{"compound": "Cr1 Hf3 Pt12", "space_group": "P4/mmm", "method": "r²SCAN", "principal component of the electric field gradient at the chromium site [×10²¹ V/m²]": -2.08, "Cr-site field-gradient asymmetry parameter": 0.00, "magnitude of e²qQ/h at the Cr site [MHz]": 7.53, "highest Cr NQR frequency [MHz]": 3.76}
{"compound": "Ge3 Nb1 Ni12", "space_group": "P4/mmm", "method": "r²SCAN", "Ge 4p PDOS per atom integrated over occupied states": 3.1, "occupied Ge 4p band centre relative to E_F [eV]": -5.10}
{"compound": "PdNTe", "space_group": "P21/c", "method": "r²SCAN+rVV10", "nearest-neighbour N–N distance [Å]": 1.09, "d_NN(Pd–Te) [Å]": 2.75}
{"compound": "La3Sc", "space_group": "I4/mmm", "method": "r²SCAN", "bulk resistivity times mean free path along the axis where the product is largest [×10⁻¹⁶ Ω m²]": 17.1}
{"compound": "In1 Pd2 Ta1", "space_group": "P4/mmm", "method": "MACE-MPA-0 (machine-learned potential)", "bulk modulus [GPa]": 141}
{"compound": "hydrohalite (NaCl·2H2O)", "method": "r²SCAN+rVV10", "average on-site IFC (Na) [N/m]": 57, "average on-site IFC (O) [N/m]": 558, "average on-site IFC (H) [N/m]": 272, "average on-site IFC (Cl) [N/m]": 45}
{"compound": "Hg1 O2 Rb2(101) surface", "space_group": "I4/mmm", "system": "terminated by Rb over O, from the bulk band edges", "method": "r²SCAN", "valence band maximum below the vacuum level [eV]": 3.28}
{"compound": "PdAuTeO6", "space_group": "C2/c", "method": "r²SCAN", "G [GPa]": 44.7, "Young's modulus (Y) [GPa]": 119, "Poisson's ratio ν": 0.33, "density ρ [g cm⁻³]": 7.76, "bulk modulus B [GPa]": 106, "universal anisotropy index A^U": 1.1}
{"compound": "Ba6 In1 Mg2", "space_group": "Fmmm", "method": "LDA", "mean density of states in a window of roughly ±0.4 eV centred on E_F [states/eV per atom]": 0.908}
{"compound": "Cr1 Si3 V4", "space_group": "I4/mcm", "method": "r²SCAN", "magnitude of e²qQ/h at the Cr site [MHz]": 9.42, "highest Cr NQR frequency [MHz]": 4.71}
{"compound": "C1 N2 Nb1 Ti2", "space_group": "I4mm", "system": "V_N^0 (next to 4 Nb and 2 Ti), supercell size: 54 atoms, reference: pure elements", "method": "optPBE-vdW", "remark": "doubtful: it includes the strain energy of another functional's geometry", "defect formation enthalpy ΔH_f [eV]": 2.35}
{"compound": "Br4 Fe1 Mg1", "space_group": "C2/m", "method": "HSE06", "computed E_g (direct) [eV]": 3.29}
{"compound": "Br5 Fe1 Na1 Tl1", "space_group": "C2/c", "method": "r²SCAN+U+rVV10", "net spin moment [Bohr magnetons per atom]": 0.00}
{"compound": "Cu1 Li2 O2", "space_group": "Immm", "lab value": "saturation moment per atom = 0.198 μB (single crystal, in a saturating field, 1.45 K, pulsed-field magnetization to 60 T)", "method": "r²SCAN+U", "net spin moment [Bohr magnetons per atom]": 0.00}
{"compound": "KErSnI6", "space_group": "P312", "method": "r²SCAN+rVV10 shifted to the HSE06 gap", "ordinary index n_o at 589 nm (E ⊥ c)": 2.30, "refractive index n_c at 589 nm": 2.19}
{"compound": "Al2 Ca6 Sn1", "space_group": "Immm", "method": "r²SCAN", "energy above the ground-state hull [meV per atom]": 67, "crystal binding energy relative to isolated atoms [eV atom⁻¹]": 2.88, "density ρ [g cm⁻³]": 2.38, "formation energy per atom including spin-orbit coupling [eV atom⁻¹]": -0.330}
{"compound": "Ca1 Pt4 Sc3", "space_group": "P4/mmm", "method": "r²SCAN", "optical dielectric constant (real part, 633 nm)": -7.5, "imaginary part of the dielectric constant at a wavelength of 633 nm": 8.9}
{"compound": "Cu2 O11 Ta4(20-1) surface", "space_group": "Cc", "method": "r²SCAN+U", "remark": "perhaps lowered by a distortion", "surface energy [J/m2]": 1.04}
{"compound": "B4 Ti3", "space_group": "Immm", "method": "r²SCAN", "net spin moment [Bohr magnetons per atom]": 0.00}
{"compound": "Hf1 Li2 Rb2 Se4", "space_group": "C2/m", "method": "r²SCAN+rVV10", "formation energy from the elements [eV atom⁻¹]": -1.53}
{"compound": "Mn2FeCr3O8", "space_group": "R-3m", "system": "at 300 K", "method": "r²SCAN+U", "lattice thermal conductivity [W/(m K)]": 26, "phonon thermal conductivity of the isotopically pure crystal [W/(m K)]": 26, "phonon thermal conductivity for a grain size of 100 nm [W/(m K)]": 11, "phonon thermal diffusivity [mm²/s]": 9.2, "volumetric heat capacity at constant volume [MJ/(m³ K)]": 2.86, "mode-heat-capacity-weighted average anharmonic linewidth as a percentage of frequency": 0.80}
{"compound": "K2ZrTeS2", "space_group": "Cmcm", "method": "r²SCAN+rVV10", "m_e* (DOS) [m₀]": 1.2, "effective DOS N_c (T = 300 K) [cm^-3]": 3.3e+19, "energy separation to the next conduction band [eV]": 0.73, "hole effective mass [m₀]": 0.83, "DOS effective mass m*_DOS (holes) [m₀]": 1.2, "hole effective density of states (Nv) at 300 K [cm^-3]": 3.1e+19}
{"compound": "Al1 Cr2 Mn1 Se6", "space_group": "R3", "method": "r²SCAN", "G [GPa]": 30.7, "Young's modulus (Y) [GPa]": 81.6, "Poisson's ratio ν": 0.33, "density ρ [g cm⁻³]": 5.35, "bulk modulus B [GPa]": 78.9, "universal anisotropy index A^U": 0.47}
{"compound": "Ag2 O5 Ru1 Sc1", "space_group": "Cm", "method": "r²SCAN", "mean atomic volume [A^3/atom]": 13.3}